Calculated properties

Q: What does r2SCAN+D4 give for hcp cobalt?
A: The spin moment of Co is 1.88 μB.
When Co (P63/mmc) is measured, the ordered moment is 1.71 μB (powder, for Co).

Q: What does vdW-DF-cx give for CoSb2O6 (space group P42/mnm)?
A: The spin moment of Co is 2.47 μB.
Experimentally, CoSb2O6 (P42/mnm) has an ordered moment of 3.3 μB (powder, for Co, neutron diffraction).

Task: estimate the revPBE+D3 result for the lanthanum cobalt germanide LaCoGe3 (space group I4mm).
Answer: spin moment of Co 0.00 μB